HSE run on CdAuCuGeS3Te [P1, #1] (remark: doubtful: two programs disagree under PBEsol) finished: computed VBM–CBM gap = 0.96 eV
HSE run on ordered HfS0.5Se0.5Te [Pmm2, #25] finished: computed VBM–CBM gap = 0.00 eV
GGA-PBEsol run on Pt2PdFe [P4/mmm, #123], -0.75% uniaxial strain parallel to [110] finished: computed VBM–CBM gap = 0.00 eV
r²SCAN run on SrAlSi [P-6m2] finished: computed VBM–CBM gap = 0.00 eV [measured: SrAlSi (phase not stated): band gap = 0 eV (a metal, no gap)]
HSEsol run on 1T-MnSe2 [P-3m1] finished: computed VBM–CBM gap = 0.00 eV
r2SCAN+U run on Cu3Ca2O4Br2 [I4/mmm, #139] finished: computed VBM–CBM gap = 1.19 eV
HSE run on Y2CO [C2/c] finished: computed VBM–CBM gap = 0.18 eV
r²SCAN run on chalcopyrite AgFeSe2 [I-42d] finished: computed VBM–CBM gap = 0.67 eV [measured: band gap = 0.23 eV (chalcopyrite)]
HSE run on BCT-zinc oxide finished: computed VBM–CBM gap = 2.50 eV [measured: ZnO (wurtzite, P63mc): band gap = 3.35 eV (300 K, direct)]
evGW0@r2SCAN run on RbBaCl3 [R-3] finished: computed VBM–CBM gap = 8.16 eV
GGA-PBEsol run on cubic cesium calcium chloride finished: computed VBM–CBM gap = 5.36 eV
HSE run on AlGa2N3 [Imm2] finished: computed VBM–CBM gap = 3.77 eV [measured: AlGa2N3 (alloy, P63mc): band gap = 4.09 eV (film, photoluminescence peak)]
G0W0 with spin-orbit coupling run on chalcopyrite zinc germanium nitride finished: computed VBM–CBM gap = 3.21 eV [measured: ZnGeN2 (Pna21): band gap = 3.2 eV]
HSE run on UY2Ca3N6 [C2/m, #12] finished: computed VBM–CBM gap = 2.78 eV
r²SCAN run on hexagonal tricobalt nitride finished: computed VBM–CBM gap = 0.00 eV
r2SCAN+rVV10 run on alpha-titanium, -1% uniaxial strain parallel to [11-20] finished: computed VBM–CBM gap = 0.00 eV [measured: unstrained Ti (P63/mmc): band gap = 0 eV (a metal, no gap)]
HSE run on ordered AgCl0.5Br0.5 [I-42d, #122] finished: computed VBM–CBM gap = 2.33 eV
HSE run on Co2NiNaF8 [Cmmm, #65] finished: computed VBM–CBM gap = 0.53 eV
HSE run on Ag2PdY3 [P4/mmm, #123], fixed Y3PdZn2 cell finished: computed VBM–CBM gap = 0.00 eV
HSE run on In2AgTlCl8 [R-3, #148] finished: computed VBM–CBM gap = 4.03 eV
rVV10 run on TiSn2Se6 [P-31m] finished: computed VBM–CBM gap = 0.00 eV
r²SCAN run on Ir2Co [P-62m, #189] finished: computed VBM–CBM gap = 0.00 eV
mBEEF run on Pd2Ti5 [I4/mmm, #139] finished: computed VBM–CBM gap = 0.00 eV
r2SCAN+D3(BJ) run on SnCdF6 [P312, #149] finished: computed VBM–CBM gap = 4.79 eV
HSE run on NiGdBr [P-3m1, #164] finished: computed VBM–CBM gap = 0.00 eV
LDA run on CdCaO2 [P4/mmm, #123], 3/3 superlattice finished: computed VBM–CBM gap = 0.69 eV [measured: Cd0.5Ca0.5O (alloy, Fm-3m): optical gap = 2.83 eV]
TASK run on AgBS2 [I-42d, #122] finished: computed VBM–CBM gap = 2.91 eV
HSE run on GaHf4O8 [F-43m, #216] finished: computed VBM–CBM gap = 0.00 eV
HSE run on C16H12Cl2CoN8 [P-1, #2] finished: computed VBM–CBM gap = 3.62 eV
HSE run on Ni2ZnO4 [I41/amd, #141] finished: computed VBM–CBM gap = 1.63 eV
LDA run on Mg3AlGaO6 [R3m] finished: computed VBM–CBM gap = 3.08 eV
r²SCAN run on ordered MoReS1.5Te2.5 [P3m1, #156], under an applied pressure of 1.5 GPa finished: computed VBM–CBM gap = 0.00 eV